First-principles data

## CaPtSi [P4/nmm, tetragonal]
MACE-MPA-0 (machine-learned potential) results
volume: 21 Å3/atom

## Ti3Ga [I4/mmm], +3% biaxial strain in the (001) plane
DFT-r2SCAN results
volume: 17 Å3/atom
experiment: unstrained Ti3Ga (P63/mmc): volume = 16.54 Å³/atom (diffraction)